C14H4Br10 [No. 2] by HSE06 -> calculated least direct gap 3.59 eV, calculated band gap with spin-orbit coupling 3.46 eV
TlAg2InCl6 [R3] by r2SCAN+rVV10 -> calculated least direct gap 2.59 eV, calculated band gap with spin-orbit coupling 2.51 eV
AgOsF6 [R-3] by r2SCAN -> calculated least direct gap 1.62 eV, calculated band gap with spin-orbit coupling 1.24 eV
SnBiBaF7 [No. 148] by r2SCAN -> calculated least direct gap 4.26 eV
PbO2 [No. 87] by r2SCAN -> calculated least direct gap 0.87 eV, calculated band gap with spin-orbit coupling 0.72 eV; vs measured: PbO2 (β, P42/mnm): optical gap 1.7 eV
naquite (FeSi) by r2SCANh -> calculated least direct gap 0.38 eV; vs measured: smallest direct gap 0.07 eV (cubic FeSi (B20), single crystal, 7 K, spectroscopic ellipsometry)
Bi2Ge2O7 [No. 12] by HSE06 -> calculated least direct gap 3.16 eV
ScNa3F6 [No. 14] by HSE06 -> calculated least direct gap 9.37 eV
TbFe(CN)6·4H2O [No. 63] by r2SCAN+rVV10 (remark: 4f levels left out) -> calculated least direct gap 0.86 eV
K3NdAs2S8 [C2/c] by HSE06 (remark: 4f levels left out) -> calculated least direct gap 2.91 eV
MgHg2Se3 [Cc] by HSE06 -> calculated least direct gap 1.00 eV, calculated band gap with spin-orbit coupling 0.89 eV, density 6.46 g/cm³, energy above competing phases 10 meV/atom
Cr3Bi2O12 [No. 15] by HSE06 -> calculated least direct gap 2.45 eV, calculated band gap with spin-orbit coupling 2.30 eV
NbTaMgRa3O9 [No. 156] by HSE06 -> calculated least direct gap 4.64 eV, calculated band gap with spin-orbit coupling 4.44 eV, calculated least direct gap with spin-orbit coupling 4.44 eV
LiTl2BiBr6 [P21/c] by r2SCAN+rVV10 -> calculated least direct gap 3.28 eV, calculated band gap with spin-orbit coupling 2.28 eV
ordered Mg0.75Hg0.25Te [No. 215] by HSE06 -> calculated least direct gap 1.98 eV, calculated band gap with spin-orbit coupling 1.70 eV
MgB12H9 [No. 12] by HSE06 -> calculated least direct gap 5.44 eV